Calculated properties

Na11La3H8O6 in Cmmm by an estimate of Ce³⁺'s light (PBEsol ΔSCF and a learned potential's force constants) -> Ce(III) luminescence Stokes shift (est.) 0.31 eV, estimated PL linewidth of each Ce(III) doublet component at T = 300 K 267 meV
Gd3Al5O12 in Ia-3d by an estimate of Ce³⁺'s light (r2SCAN+U ΔSCF and a learned potential's force constants) -> Ce(III) luminescence Stokes shift (est.) 0.33 eV, estimated PL linewidth of each Ce(III) doublet component at T = 300 K 254 meV